| formula | symmetry | system | lab value | functional | remark | result |
|---|---|---|---|---|---|---|
| HgMoF6 | R-3m | - | - | HSE06+BSE | - | binding energy of the lowest zero-momentum exciton 0.280 eV; lowest dipole-allowed exciton energy 0.471 eV |
| rhombohedral VS<sub>2</sub>H | R3m | ε_[1-100] = +3%, uniaxial | - | G0W0+BSE | - | binding energy of the lowest zero-momentum exciton 0.220 eV; n<sub>BSE</sub>(589 nm) 4.012 |
| tetragonal K<sub>2</sub>RbH<sub>2</sub>F | I4/mmm | +0.75% isotropic strain within the (001) plane | - | HSE06+BSE | - | binding energy of the lowest zero-momentum exciton 1.261 eV; lowest dipole-allowed exciton energy 3.677 eV; n<sub>BSE</sub>(589 nm) 1.819 |
| triclinic C<sub>4</sub>H<sub>5</sub>IN<sub>2</sub>O | P-1 | - | - | HSE06+BSE | - | binding energy of the lowest zero-momentum exciton 1.809 eV; lowest dipole-allowed exciton energy 3.903 eV; n<sub>BSE</sub>(589 nm) 1.866 |
| orthorhombic cesium yttrium lutetium fluoride (CsYLuF<sub>7</sub>) | Amm2 | - | - | HSE06+BSE | doubtful | binding energy of the lowest zero-momentum exciton 3.965 eV; lowest dipole-allowed exciton energy 5.457 eV; n<sub>BSE</sub>(589 nm) 1.572 |
| rhombohedral barium tungsten oxide (Ba<sub>3</sub>W<sub>2</sub>O<sub>9</sub>) | R-3m | - | - | HSE06+BSE | - | binding energy of the lowest zero-momentum exciton 0.818 eV; lowest dipole-allowed exciton energy 3.515 eV; n<sub>BSE</sub>(589 nm) 2.220 |
| LaScO3 | R3c | on the lattice of YScO3 | LaScO3 (Pnma): refractive index = 2.15 (film, ellipsometry at 400 nm) | G0W0+BSE | doubtful | binding energy of the lowest zero-momentum exciton 0.479 eV; lowest dipole-allowed exciton energy 6.223 eV; n<sub>BSE</sub>(589 nm) 2.142 |
| rhombohedral CdSiF<sub>6</sub> | R-3 | - | - | G0W0+BSE | - | binding energy of the lowest zero-momentum exciton 1.865 eV; lowest dipole-allowed exciton energy 8.326 eV; n<sub>BSE</sub>(589 nm) 1.410 |
| rhombohedral magnesium zirconium titanium oxide (Mg<sub>2</sub>ZrTiO<sub>6</sub>) | R3 | - | - | HSE06+BSE | - | binding energy of the lowest zero-momentum exciton 1.078 eV; lowest dipole-allowed exciton energy 4.521 eV; photon energy at which the absorption coefficient reaches 10 μm⁻¹ 4.534 eV; reflectivity at 589 nm 14.13 %; refractive index at 589 nm 2.205 |
| Ca6SbP5 | P31m | - | - | HSE06+BSE | - | binding energy of the lowest zero-momentum exciton 0.259 eV |
| Xe | P63/mmc | - | Xe (fcc, Fm-3m): exciton binding energy = 1.02 eV (Wannier series Rydberg from n>1 states; n=1 exciton deviates, exciton series spectra); Xe (solid, Fm-3m): refractive index = 1.49 (at 488 nm, 60 K) | HSE06+BSE | - | binding energy of the lowest zero-momentum exciton 1.512 eV; lowest dipole-allowed exciton energy 5.869 eV; n<sub>BSE</sub>(589 nm) 1.574 |
| smithsonite (ZnCO<sub>3</sub>) | R-3c | at 6 GPa | ZnCO3 (R-3c) at ambient pressure: refractive index = 1.7 | HSE06+BSE | - | binding energy of the lowest zero-momentum exciton 1.609 eV; lowest dipole-allowed exciton energy 6.072 eV; n<sub>BSE</sub>(589 nm) 1.847 |
| monoclinic lithium silver oxide (Li<sub>5</sub>AgO<sub>4</sub>) | C2/m | - | - | G0W0+BSE | - | binding energy of the lowest zero-momentum exciton 1.900 eV |
| triclinic C<sub>6</sub>H<sub>14</sub>N<sub>4</sub>O<sub>4</sub>S<sub>2</sub> | P-1 | at 2 GPa | - | G0W0+BSE | - | binding energy of the lowest zero-momentum exciton 1.712 eV; lowest dipole-allowed exciton energy 4.604 eV; n<sub>BSE</sub>(589 nm) 1.714 |
| monoclinic C<sub>4</sub>H<sub>9</sub>NO<sub>4</sub>Te | Pc | - | - | HSE06+BSE | - | binding energy of the lowest zero-momentum exciton 2.080 eV |
| monoclinic SrGeNb<sub>2</sub>O<sub>8</sub> | C2/m | -3% isotropic strain within the (001) plane | - | HSE06+BSE | - | binding energy of the lowest zero-momentum exciton 1.261 eV; lowest dipole-allowed exciton energy 4.740 eV; n<sub>BSE</sub>(589 nm) 1.940 |
| rhombohedral Al<sub>3</sub>SbO<sub>7</sub> | R3m | fixed Al<sub>3</sub>PO<sub>7</sub> cell | - | G0W0+BSE | - | binding energy of the lowest zero-momentum exciton 0.978 eV; lowest dipole-allowed exciton energy 3.915 eV; n<sub>BSE</sub>(589 nm) 1.824 |
| cubic Rb<sub>2</sub>PoCl<sub>6</sub> | Fm-3m | - | - | HSE06+BSE | - | binding energy of the lowest zero-momentum exciton 1.118 eV; lowest dipole-allowed exciton energy 3.132 eV; n<sub>BSE</sub>(589 nm) 2.020 |
| cubic SiF<sub>4</sub> | I-43m | at 6 GPa | - | HSE06+BSE | - | binding energy of the lowest zero-momentum exciton 2.799 eV; lowest dipole-allowed exciton energy 8.963 eV; n<sub>BSE</sub>(589 nm) 1.427 |
| cubic indium mercury fluoride (InHgF<sub>3</sub>) | Pm-3m | - | - | G0W0+BSE | - | binding energy of the lowest zero-momentum exciton 0.630 eV; n<sub>BSE</sub>(589 nm) 2.040 |
| triclinic C<sub>4</sub>H<sub>5</sub>Cl<sub>3</sub>O<sub>3</sub> | P-1 | at 6 GPa | - | HSE06+BSE | - | binding energy of the lowest zero-momentum exciton 2.707 eV; lowest dipole-allowed exciton energy 5.020 eV; n<sub>BSE</sub>(589 nm) 1.857 |
| monoclinic aluminum gallium niobium oxide (AlGaNb<sub>2</sub>O<sub>8</sub>) | Cm | under uniaxial strain of +1% in the [001] direction, other dimensions fixed | - | G0W0+BSE | - | binding energy of the lowest zero-momentum exciton 1.063 eV; lowest dipole-allowed exciton energy 4.958 eV; n<sub>BSE</sub>(589 nm) 2.070 |
| trigonal TaSn<sub>2</sub>Sc<sub>3</sub>Ca<sub>3</sub>O<sub>14</sub> | P321 | - | - | HSE06+BSE | - | binding energy of the lowest zero-momentum exciton 0.619 eV; lowest dipole-allowed exciton energy 4.086 eV; n<sub>BSE</sub>(589 nm) 2.022 |
| TiO2 | Ama2 | on the lattice of GeO2 | unstrained TiO2 (anatase, I41/amd): refractive index = 2.52 (powder, pigment); unstrained TiO2 (rutile, P42/mnm): exciton binding energy = 6 meV | HSE06+BSE | - | binding energy of the lowest zero-momentum exciton 1.480 eV; lowest dipole-allowed exciton energy 4.399 eV; photon energy at which the absorption coefficient reaches 10 μm⁻¹ 4.213 eV; reflectivity at 589 nm 12.04 %; refractive index at 589 nm 2.063 |